With OFR2, we obtain for ZrTiCu [Imma] a DOS within ~0.2 eV of EF of 1.556 states/eV per atom.
Calculations on AlGa2N2P [P3m1] with SCAN yield a DOS within ~0.2 eV of EF of 0.059 states/eV per atom.
Calculations on Cu3Si [Fm-3m] (lattice parameters set to Fe3Si values) with GGA-PBEsol yield a DOS within ~0.2 eV of EF of 0.205 states/eV per atom, a mean Fermi velocity ⟨vF⟩ of 11.46 10⁵ m/s, an elastic constant C11 of 250.4 GPa, an elastic constant C12 of 257.2 GPa and an elastic constant C44 of 147.0 GPa.
With HSE, we obtain for L12 Pt3Cr [Pm-3m] (+0.75% equibiaxial strain in (110)) a DOS within ~0.2 eV of EF of 0.696 states/eV per atom, a spin polarisation near the Fermi level of 15.92 %, a maximum spin magnetic moment on a single atom of 3.367 Bohr magnetons, a strain energy Es of -21.86 meV atom⁻¹ and a mean in-plane stress (negative in compression) of 1.999 GPa. As measured, unstrained Pt3Cr (Pm-3m) has an ordered moment of 2.88 μB (for Cr, polarized neutron diffraction).
Calculations on TiWMoCo [Imm2] (+0.5% uniaxial strain along [010]) with r²SCAN yield a DOS within ~0.2 eV of EF of 0.716 states/eV per atom, a mean Fermi velocity ⟨vF⟩ of 4.170 10⁵ m/s, a spin polarisation near the Fermi level of 22.25 % and a maximum spin magnetic moment on a single atom of 1.516 Bohr magnetons.
Calculations on NbZrSe4 [P2/m] with HISS+SOC yield a DOS within ~0.2 eV of EF of 0.325 states/eV per atom.
Calculations on Ni6SiSb [P4/mmm] with HSE yield a DOS within ~0.2 eV of EF of 0.293 states/eV per atom.
With r²SCAN-L, we obtain for ZnIr2Ge [P4/mmm] a DOS within ~0.2 eV of EF of 0.398 states/eV per atom.
Calculations on Ni3PdFeCo3 [P4mm] with GGA-PBEsol yield a DOS within ~0.2 eV of EF of 1.138 states/eV per atom, a spin polarisation near the Fermi level of -72.69 % and a maximum spin magnetic moment on a single atom of 2.703 Bohr magnetons.
Calculations on MgFeGa [I4mm] with HISS (remark: not the ground state; doubtful: it relaxed to a cell whose proportions differ from the given one's by over 8%) yield a DOS within ~0.2 eV of EF of 0.216 states/eV per atom, a spin polarisation near the Fermi level of -26.84 % and a maximum spin magnetic moment on a single atom of 2.879 Bohr magnetons.
With HSE12s, we obtain for Lu4ZrAg5 [P4/mmm] (on the lattice of Sc4ZrAg5) a DOS within ~0.2 eV of EF of 0.609 states/eV per atom.
Calculations on V2WB6 [P6/mmm] with rev-vdW-DF2 yield a DOS within ~0.2 eV of EF of 0.440 states/eV per atom.
With optPBE-vdW, we obtain for SnPtMn2 [F-43m] (remark: not the ground state) a DOS within ~0.2 eV of EF of 1.608 states/eV per atom, a mean Fermi velocity ⟨vF⟩ of 1.981 10⁵ m/s, a spin polarisation near the Fermi level of -69.47 % and a maximum spin magnetic moment on a single atom of 3.437 Bohr magnetons.
Calculations on LiGeSb [P63mc] with r²SCAN+SOC yield a DOS within ~0.2 eV of EF of 0.112 states/eV per atom.
With r²SCAN, we obtain for Pt3Nb [Pm-3m] (lattice parameters set to NbIr3 values) a DOS within ~0.2 eV of EF of 1.205 states/eV per atom, a mean Fermi velocity ⟨vF⟩ of 2.794 10⁵ m/s, a GH of 102.8 GPa, a VRH Young's modulus of 281.0 GPa, an elastic constant C11 of 466.0 GPa and an elastic constant C12 of 296.4 GPa.
Calculations on Ni2Bi [Fd-3m] with optB88-vdW yield a DOS within ~0.2 eV of EF of 0.855 states/eV per atom, a spin polarisation near the Fermi level of -0.56 % and a maximum spin magnetic moment on a single atom of 0.375 Bohr magnetons.